Calculated properties

| formula | symmetry | system | measured | functional | remark | result |
|---|---|---|---|---|---|---|
| AgAu2Ba4CuO8 | I4/mmm | P = 5 GPa | - | DFT (r2SCAN) | doubtful: the average over energy may be far from the value at the Fermi level itself, and can even change the other way | average DOS within approximately ±0.4 eV of the Fermi level 0.541 states/eV per atom |
| Ge3N4O3Y2 | P-421m | (100) surface plane, t_film = 11.7 Å | - | DFT-PBEsol | - | computed smallest direct gap 2.065 eV |
| Cu3InTiSe4 | P21/m | - | - | DFT (r2SCAN) | - | electric field gradient V_zz at In -4.55 ×10²¹ V/m²; indium electric field gradient (EFG) asymmetry parameter 0.38; In quadrupolar coupling constant C_Q (absolute value) 84.9 MHz; frequency of the uppermost In NQR line 14.0 MHz; electric field gradient V_zz at Ti -1.11 ×10²¹ V/m²; titanium electric field gradient (EFG) asymmetry parameter 0.06 |
| AmGd6O12 | R-3 | - | - | DFT (r2SCAN) | - | cell volume per atom 14.6 Å³ per atom |
| hexagonal WC | P-6m2 | - | C11 720 GPa (single crystal, ultrasonic pulse-echo), C12 254 GPa (single crystal, ultrasonic pulse-echo), C13 267 GPa (single crystal), C33 972 GPa (single crystal, ultrasonic pulse-echo), C44 328 GPa (single crystal) | DFT (r2SCAN) | - | 11 component of the elastic stiffness tensor in Voigt notation 737 GPa; 12 component of the elastic stiffness tensor in Voigt notation 242 GPa; 13 component of the elastic stiffness tensor in Voigt notation 175 GPa; 33 component of the elastic stiffness tensor in Voigt notation 998 GPa; 44 component of the elastic stiffness tensor in Voigt notation 315 GPa |
| B3CoNb | Cmcm | (131) surface plane | - | DFT (r2SCAN) | - | r2SCAN molecular adsorption energy of CH4 -0.17 eV |
| Ta2Ru5ZnB2 | P4/mbm | - | - | DFT (r2SCAN) | - | bare conduction-electron plasma energy E_p 3.63 eV; minimum Drude plasma frequency over polarization directions 2.39 eV; first (lowest) plasmon energy 9.68 eV; solar absorptivity of the opaque material 47 %; daylight transmittance of a 10 nm film 17 %; width of the hyperbolic region 0.00 eV |
| ilmenite-type MgGeO3 | R-3 | Se substituting for Ge, 1 in 8 | undoped MgGeO3 (Pbca): optical gap 5.68 eV (polycrystal, 295 K, diffuse reflectance) | DD-r2SCANH | - | computed maximum bandgap in the neighbourhood of the Fermi energy 5.396 eV; computed E_LUMO − E_HOMO 5.396 eV |
| K3Re2OBr10 | I422 | - | - | r2SCAN+rVV10 | - | bulk modulus B_0 20 GPa |
| V7Ru | I4/mmm | -4.5% uniaxial strain along [001] | - | DFT (r2SCAN) | - | a 4.273 Å; c lattice constant 11.36 Å; density 7.327 g cm⁻³; mean nearest-neighbour (NN) spacing 2.539 Å; shortest V–neighbor distance in the first coordination shell 2.529 Å; longest center-to-vertex distance in the V coordination polyhedron 3.024 Å |
| zinc-blende GaAs | F-43m | interstitial W | - | DD-RSH-CAM | - | emission FWHM at 300 K for electron capture in charge state +2 0.19 eV |
| FO4RuSr | C2/m | - | - | DFT (r2SCAN) | - | electric field gradient V_zz at Sr -4.62 ×10²¹ V/m²; strontium electric field gradient (EFG) asymmetry parameter 0.10; Sr quadrupolar coupling constant C_Q (absolute value) 34.0 MHz; frequency of the uppermost Sr NQR line 5.67 MHz; electric field gradient V_zz at Ru 11.5 ×10²¹ V/m²; ruthenium electric field gradient (EFG) asymmetry parameter 0.21 |